Calculations on the (001) surface of Sr2La2MgRuO8 [P-1] (ending in half a plane of O over 2 Sr) with r2SCAN yield a tensile surface stress averaged over directions of 0.3 N/m.

Calculations on the 99Ru Mössbauer spectrum of YbRu [Pm-3m] with r2SCAN yield an isomer shift against Ru metal (Ru) of -0.21 mm/s and a quadrupole coupling (Ru) of 0.00 mm/s.

With r2SCAN+rVV10, we obtain for V7Se12 [C2/m, No. 12] an elastic constant (C44) of 16.5 GPa, an elastic constant (C55) of 14.0 GPa, an elastic constant (C66) of 49.9 GPa, an elastic constant (C15) of 1.1 GPa, an elastic constant (C25) of -0.8 GPa and an elastic constant (C35) of 0.2 GPa.

With r2SCAN, we obtain for Hf2RuAu [P4/mmm] an interband ε2 (3 eV) of 11 and an interband ε2 (5 eV) of 12.

Calculations on Sn3Au4Sb [I4/mmm, No. 139] with r2SCAN yield a formation energy of -0.07 eV/atom.

With PBEsol, we obtain for Ir3MoSi5 [P3m1, No. 156] a lowest optical phonon at the zone centre (negative if imaginary) of 51.38 cm⁻¹.

Calculations on OsLa7Br12 [R-3, No. 148] with r2SCAN+rVV10 shifted to the HSE06 gap yield a theoretical onset above band gap of 0.03 eV, a direct absorption at 589 nm of 10 per μm and an efficiency of an ideal solar cell 0.5 μm thick by direct absorption of 9.1 %.

Calculations on In2RhBa [Cmcm, No. 63] with r2SCAN yield a phonon energy below which half of the resistivity at 77 K lies of 9.5 meV.

With HISS, we obtain for a (10-10) slab of Bi2AuSb [R-3m, No. 166] (film thickness 7.4 Å) (remark: doubtful: it includes the strain energy of another functional's geometry) a surface energy of 0.30 J/m2.

With r2SCAN+U, we obtain for chromium(II) orthosilicate [Fddd, No. 70] (600 K) a lattice thermal conductivity (a) of 6.6 W/(m K), a lattice thermal conductivity (b) of 3.1 W/(m K) and a lattice thermal conductivity (c) of 9.5 W/(m K).

Calculations on MgCaBaF6 [P-31c, No. 163] with r2SCAN (remark: has imaginary modes) yield a most imaginary phonon frequency of -27 cm-1, a highest phonon frequency of 512 cm-1 and a highest longitudinal phonon frequency at gamma of 512 cm-1.

Calculations on scheelite-type LuVO4 [I41/a] (at 10 GPa) with HSE06 yield a theoretical smallest direct gap of 4.365 eV. Experiment gives LuVO4 (I41/amd) at ambient pressure a band gap of 3.79 eV (normal-incidence reflectance maximum).

Calculations on KCuCO3F [Pmc2_1, No. 26] with HSE06 yield a theoretical band gap of 3.72 eV.

With r2SCAN, we obtain for Pt3BaGe2 [C2/m, No. 12] a states at the Fermi level per eV per atom of its element (Ba 5d) of 0.39, a states at the Fermi level per eV per atom of its element (Pt 5d) of 0.35, a states at the Fermi level per eV per atom of its element (Ge 4s) of 0.050 and a states at the Fermi level per eV per atom of its element (Ge 4p) of 0.38.

Calculations on InKC2O6 [R-3, No. 148] (-0.8% (0001) biaxial strain) with PBEsol yield a lowest optical phonon at the zone centre (negative if imaginary) of 102.8 cm⁻¹, a mean electronic relative permittivity of 2.790, a long-wavelength refractive index (mean over directions) of 1.670 and a birefringence (extraordinary less ordinary index) of -0.252.

Calculations on CdAg2SiTe4 [I-4, No. 82] with HSE06+D3 yield a volume of 30.0 Å³/atom.